Simulation summary

At the spin-polarised G₀W₀@HSE06 (with PBEsol+U's spin-orbit coupling added) level, MoFeY₂O₆ [P2₁/c] (start: HSE06) shows a G0W0(HSE06) quasiparticle gap including SOC of 1.94 eV, an exchange splitting of the conduction band minimum from G0W0 on top of HSE06 including spin-orbit coupling of 0.96 eV and an E(lowest empty d) − E_CBM (G₀W₀/HSE06 + SOC) of 0.00 eV.

According to DFT (r2SCAN), Pt₃Co [I4/mmm] has a saturation magnetization of 0.63 T and a DOS spin polarization at EF of -35 %. As measured, Pt3Co (Pm-3m) has a saturation magnetisation of 0.377 T.

According to r2SCAN+U, the (0001) surface of ZnMnO3 [R-3] (ending in Zn over 3 O, from the bulk band edges) has a conduction band minimum below the vacuum level of 4.35 eV.

According to DFT (r2SCAN), BaZn2V2O8 [P-3] has a main component Vzz of the EFG tensor at Ba of -0.41 ×10²¹ V/m², a η of the EFG at Ba of 0.00, a size of the Ba NMR quadrupolar coupling CQ of 2.35 MHz, a highest NQR transition frequency for Ba of 1.17 MHz, a main component Vzz of the EFG tensor at Zn of -1.57 ×10²¹ V/m² and a η of the EFG at Zn of 0.00.

At the r2SCAN-L level, PdBaAs [P6̄m2] shows an electronic DOS in a window of about ±0.2 eV centered on the Fermi energy of 0.672 states/eV per atom and an avg. Fermi velocity vF of 4.151 10⁵ m/s.

At the MACE-MPA-0 (machine-learned potential) level, Sr2K2AsPO8 [Amm2] shows a modulus of rigidity (Hill average) of 32.77 GPa, a VRH Young's modulus of 82.87 GPa, a VRH Poisson's ratio of 0.264, an aggregate compressional wave velocity VP of 5.387 km s⁻¹, a transverse acoustic velocity vT in polycrystalline form of 3.049 km s⁻¹ and a Debye temperature from elastic wave velocities of 397.4 K.

At the DFT (r2SCAN) level, the (110) face of Si₁₅C₁₂N₄ [I4̄3m] shows a specific surface energy of 3.07 J/m2.

According to r2SCAN+rVV10, Sn₄Te₃Se [Cmmm] has a shear elastic modulus of 31.7 GPa, an E of 78.1 GPa, a ν of 0.23, a theoretical density of 6.38 g cm⁻³, a bulk modulus (K) of 48.5 GPa and a universal elastic anisotropy (AU) of 2.3.

According to r2SCAN with HSE06 band edges, Ce replacing In in bixbyite In₂O₃ (site 24d at 0.28 0 0.25) (remark: further charges may be stable) has a zero-phonon line for hole capture in charge state 0 of 2.05 eV, a Franck–Condon shift for hole capture at charge 0 of 0.63 eV, an average vibrational quantum for hole capture by a center of charge 0 of 67 meV, a HR factor S, lower limit (h⁺ capture, charge state 0) of 9.4, a classical hole capture barrier (q = 0) of 0.80 eV and a photoluminescence peak energy for radiative recombination of a valence-band hole with the defect in charge state 0 of 1.42 eV.

At the DFT (r2SCAN) level, Li2In5 [P4/mbm] shows an imaginary part of the interband dielectric function at 3 eV of 3.6 and an imaginary part of the interband dielectric function at 5 eV of 3.0.

According to r2SCAN+rVV10, InCu₂GeTe₄ [I4̄2m] has an unscreened plasma energy of the conduction electrons of 2.04 eV, an unscreened plasma energy (minimum over polarisation directions) of 1.41 eV, a lowest bulk plasmon energy of 0.58 eV, an interband absorption edge of 0.62 eV, a width of the transparency window above the plasmon of 0.04 eV and a solar absorptance αs (opaque) of 66 %.

At the r2SCAN+rVV10 with HSE06 band edges level, N replacing Sb in wurtzite AlSb (in the growth that favours it most) shows a defect formation energy of the 0 charge state for EF at the valence band edge of 3.02 eV, a defect formation energy of the -1 charge state for EF at the valence band edge of 4.28 eV and a defect formation energy of the -2 charge state for EF at the valence band edge of 5.86 eV.

At the r2SCAN+U level, FeMg₄O₅ [P1̄] shows an electron effective mass at 6° from the b axis of 4.2 m_0, an effective electron mass at 3° to the ab-plane normal of 5.9 m_0 and an electron effective mass me* at 10° from a of 7.5 m_0.

According to DFT (r2SCAN), Tc₂MnCsO₈ [C2/m] has a local magnetic moment on Mn of 3.85 μ_B and a local magnetic moment on Tc of -0.11 μ_B.

At the DFT (LDA) level, KHI2 [I4/mcm] shows an orientationally averaged effective hole mass (harmonic average) of 0.631 m_0.

According to hybrid DFT (HSE06), Sn₃Te₂I₂ [C2/m] has a ΔEf of -0.41 eV/atom.

At the hybrid DFT (HSE06) level, the (010) face of WTaO₄ [Cmmm] (O-terminated, with TaWO₂ beneath, from the bulk band edges) shows a conduction band minimum below the vacuum level of 3.86 eV.

At the AMSET without the carriers' screening of phonons (r2SCAN's bands fitted to HSE06's, with spin-orbit coupling) level, LiCuAsP3 [P-1] (temperature: 600, bands: hse06, carriers: holes, doping: 19) shows a S (AMSET, p = 10¹⁹ cm⁻³, T = 600 K) of 396 uV/K, a maximum p-type power factor at 600 K from AMSET of 25.1 μW/(cm K²), a p-type PF_max (AMSET, best axis, 600 K) of 32.6 μW/(cm K²), an AMSET p-type PF_best/PF_worst at 600 K and the optimal doping for the best axis of 1.8 and a peak p-type ZT at 600 K with an assumed lattice thermal conductivity of 0.94.

According to r2SCAN+rVV10 shifted to the HSE06 gap, LiCdInSe3 [Cm] has a static index of refraction (electronic only) of 2.39, a clamped-ion dielectric permittivity ε(∞) of 5.71, a real part of the complex refractive index at 589 nm of 2.66, an optical anisotropy Δn in the long-wavelength limit of 0.032, a birefringence at 589 nm of 0.043 and an energy at which direct absorption first reaches 1 per micrometre of 2.16 eV.

At the r2SCAN+rVV10 level, Tl2TcBrCl6 [P1] shows a DOS effective mass md* of the conduction band of 2.8 m_0, a 300 K effective density of conduction-band states NC of 1.2e+20 cm⁻³, a spacing of the two lowest conduction bands in the spin channel of the CBM of 1.84 eV, an energy separation to the opposite-spin conduction band minimum of 0.84 eV, a hole effective mass mh* of 4.6 m_0 and a valence band DOS mass of 4.3 m_0.

According to r2SCAN+rVV10, the (110) face of GaAs has an E_vac − E_VBM of 5.16 eV. Experimentally, the (110) surface of GaAs (F-43m) has a surface ionisation energy of 5.47 eV ((110) face).

According to G₀W₀@r2SCAN, InCd₃Rb₂ [Pmma] has a hot-electron lifetime at 2 eV (G0W0) of 4.0 fs, a G0W0 electron inelastic mean free path at 2 eV of 2.13 nm, a G0W0 electron inelastic mean free path at 5 eV of 0.7 nm, a hot-hole lifetime at 2 eV (G0W0) of 3.8 fs and an inelastic mean free path (IMFP) of 2 eV holes from G₀W₀ of 1.5 nm.

According to DFT (r2SCAN), the (001) face of In₁₄Cd₉GeS₃₂ [C2/m] (remark: may be polar) has a specific surface energy of 0.63 J/m2.

According to r2SCAN with spin–orbit coupling, CaCoZnGa2 [P4/mmm] has a magnetocrystalline energy of 0.093 meV per magnetic atom and a net spin magnetization of 0.14 T.

At the DFT (r2SCAN) level, HgSrO₂ [R3̄m] shows a theoretical density of 6.58 g cm⁻³, an energy above the lowest-energy combination of other phases of -161 meV per atom and a cohesion energy of 3.84 eV/atom.

According to DFT (r2SCAN), La₂Se₃O₉ [P1̄] has an O 2p orbital occupancy per atom of 4.8 and a band center ε_2p − E_VBM of occupied O states of -2.33 eV.

At the r2SCAN with spin–orbit coupling level, electrons in cubic SrSnO3 [Pm-3m] shows a Seebeck coefficient S at T = 900 K and doping concentration 1e+18 cm⁻³ of -448 uV/K, a Seebeck coefficient S at T = 900 K and doping concentration 1e+19 cm⁻³ of -255 uV/K and a Seebeck coefficient S at T = 900 K and doping concentration 1e+20 cm⁻³ of -95 uV/K.

At the r2SCAN+U+rVV10 level, K2MnSnI6 [R-3] shows a VB1–VB2 splitting in the spin channel of the VBM of 0.12 eV.

According to r2SCAN+U, MoFe₂O₄ [C2/m] (at 300 K) has a phonon thermal conductivity along the a axis of 18 W/m·K, a lattice thermal conductivity along [010] of 19 W/m·K and a lattice part of the thermal conductivity along c of 19 W/m·K.

According to DFT (r2SCAN), MnAg₆GeS₈ [F4̄3m] has a main component Vzz of the EFG tensor at Ag of 5.46 ×10²¹ V/m², a η of the EFG at Ag of 0.27, a main component Vzz of the EFG tensor at Mn of 0.00 ×10²¹ V/m² and a main component Vzz of the EFG tensor at Ge of 0.00 ×10²¹ V/m².

According to DFT (PBEsol), Zr replacing La (site 3 of 3) in La₅BaSb₆ [C2/m] (1 in 15) has an electronic DOS in a window of about ±0.4 eV centered on the Fermi energy of 0.431 states/eV per atom.

At the rSCAN level, Pd₅RuNb₂ [Pbam] shows an electronic DOS in a window of about ±0.4 eV centered on the Fermi energy of 0.614 states/eV per atom.